Calculated properties

r2SCAN+U predicts that Cu$_{2}$Co$_{3}$MnO$_{8}$ in P4$_{3}$32, no. 212 has a V/N of 9.5 Å^3/atom. SevenNet-l3i5 (machine-learned potential) predicts that Ni$_{4}$SnSiO$_{8}$ in F$\bar{4}$3m, no. 216 (at 4 GPa) has a V/N of 10.2 Å^3/atom. r²SCAN gives Mg$_{3}$Ni$_{2}$Si$_{3}$ in Cmcm, no. 63 a V/N of 15.1 Å^3/atom. HSE predicts that Ba4CuAuAs2 in P4/mmm (1 + 1 superlattice) has a V/N of 31.6 Å^3/atom. r²SCAN predicts that CaZn$_{2}$ in P6$_{3}$/mmc, no. 194 has a V/N of 19.5 Å^3/atom. r²SCAN predicts that Zn$_{4}$PtO$_{5}$ in P4$_{2}$/mmc, no. 131 has a V/N of 12.0 Å^3/atom. PBE0 predicts that iridium trisilicide in P6$_{3}$mc, no. 186 has a V/N of 15.2 Å^3/atom. Experimentally, it has a volume of 13.57 Å³/atom (diffraction). vdW-DF-cx predicts that In$_{2}$Al$_{2}$SbAs$_{3}$ in Cm, no. 8 has a V/N of 27.1 Å^3/atom. r²SCAN predicts that alpha-zinc diphosphide in P4$_{3}$2$_{1}$2, no. 96 has a V/N of 19.6 Å^3/atom. Measurements on it find a volume of 19.99 Å³/atom (diffraction). PET-OMat-S (machine-learned potential) gives RbLaV$_{2}$O$_{6}$ in Fm$\bar{3}$m, no. 225 a V/N of 12.1 Å^3/atom. GGA-PBEsol predicts that Au$_{2}$AlBSe$_{4}$ in I$\bar{4}$, no. 82 has a V/N of 21.1 Å^3/atom. r²SCAN predicts that Mg$_{2}$ZnIn$_{8}$ in P4/mmm, no. 123 has a V/N of 24.2 Å^3/atom. r²SCAN gives Ba$_{3}$Y$_{2}$H$_{2}$O$_{5}$ in Imm2, no. 44 a V/N of 18.5 Å^3/atom. r²SCAN predicts that Ca$_{4}$TiN$_{4}$ in P$\bar{1}$, no. 2 (uniaxial strain ∥ [001]: -2%) has a V/N of 15.7 Å^3/atom. When unstrained Ca4TiN4 (P-1) is measured, the volume is 15.77 Å³/atom (diffraction). GGA-PBEsol predicts that Si$_{3}$As$_{4}$ in P$\bar{4}$3m, no. 215 has a V/N of 21.1 Å^3/atom. HISS predicts that Sc$_{4}$CN in P2/m, no. 10 has a V/N of 16.8 Å^3/atom. r²SCAN predicts that NbWMo$_{4}$ in C2/m, no. 12 has a V/N of 16.0 Å^3/atom. r2SCAN+rVV10 predicts that CsRbI$_{2}$ in P4/mmm, no. 123 has a V/N of 44.2 Å^3/atom. r²SCAN gives Sr$_{3}$V$_{5}$S$_{11}$ in C2/c, no. 15 a V/N of 20.3 Å^3/atom. r2SCAN+rVV10 gives Ga$_{8}$Sb$_{7}$N in F$\bar{4}$3m, no. 216 a V/N of 25.9 Å^3/atom. r²SCAN gives ZnTaNO$_{2}$ in I4/mcm, no. 140 a V/N of 11.4 Å^3/atom. r2SCAN+rVV10 predicts that HgIn$_{4}$Te$_{3}$ in P2/c, no. 13 has a V/N of 29.4 Å^3/atom. DFT-LDA predicts that gadolinium scandate in Pnma, no. 62 has a V/N of 11.9 Å^3/atom. Experimentally, it has a volume of 12.47 Å³/atom (diffraction). r2SCAN+rVV10 gives CaLa2Te4 in I-42d a V/N of 32.0 Å^3/atom.